First-principles data

When baddeleyite-type hafnium(IV) oxide is calculated with r²SCAN+rVV10, the volume is 11.4 Å³/atom. In the lab, HfO2 (P21/c) shows a volume of 11.53 Å³/atom (diffraction).
When Li$_2$BeGeSe$_4$ in I$\bar{4}$ is calculated with r²SCAN, the bulk modulus is 42 GPa.
We ran DD-RSH-CAM on a N interstitial in 4H-carborundum and found that its emission width at 300 K (electron capture at charge +1) is 0.55 eV.
When Cs2SnGe3O9 in P63/m (at 300 K) is calculated with r²SCAN, the lattice thermal conductivity within one 100 nm grain (a) is 1.3 W/(m K), the lattice thermal conductivity within one 100 nm grain (b) is 1.3 W/(m K) and the lattice thermal conductivity within one 100 nm grain (c) is 1.9 W/(m K).
We ran r²SCAN on RhPtCuZn in F$\bar{4}$3m and found that its electrons per atom (filled shells, Zn 3d) is 10 and its band centre from the Fermi level (filled shells, Zn 3d) is -6.85 eV.
When CeIrH6 in R-3m is calculated with r²SCAN, the effective density of valence states at 300 K is 2.4e+20 per cm³, the distance to the next valence band of its spin is 1.56 eV and the distance to the valence top of the other spin is 1.48 eV.
When Au$_2$GaTe$_3$ in Cc is calculated with r²SCAN, the net magnetic moment is 0.00 μB/atom.
When Zn$_3$MnS$_4$ in P3m1 is calculated with r²SCAN, the formation energy is -1.01 eV/atom.
We ran r²SCAN on MgAl$_2$ in P6$_3$/mmc and found that its interband ε2 (3 eV) is 8.0 and its interband ε2 (5 eV) is 1.7.
When Na3Lu(CO3)3 in Ama2 is calculated with r²SCAN, the mean electron effective mass is 0.79 m_e.
We ran r²SCAN on SiO$_2$–B$_2$O$_3$–ZrO$_2$ glass (75.6 mol% SiO$_2$, 11.1 mol% B$_2$O$_3$, 13.3 mol% ZrO$_2$) (remark: a learned potential made the glass) and found that its static dielectric constant is 4.444.
We ran PET-MAD-S 1.6 (machine-learned potential) on Ru$_2$TaVO$_8$ in Imm2 (biaxial ε$_∥$ = -1.2%, (010) plane) and found that its energy relative to the unstrained cell is 5.326 meV/atom and its mean in-plane stress, positive in tension is -7.020 GPa.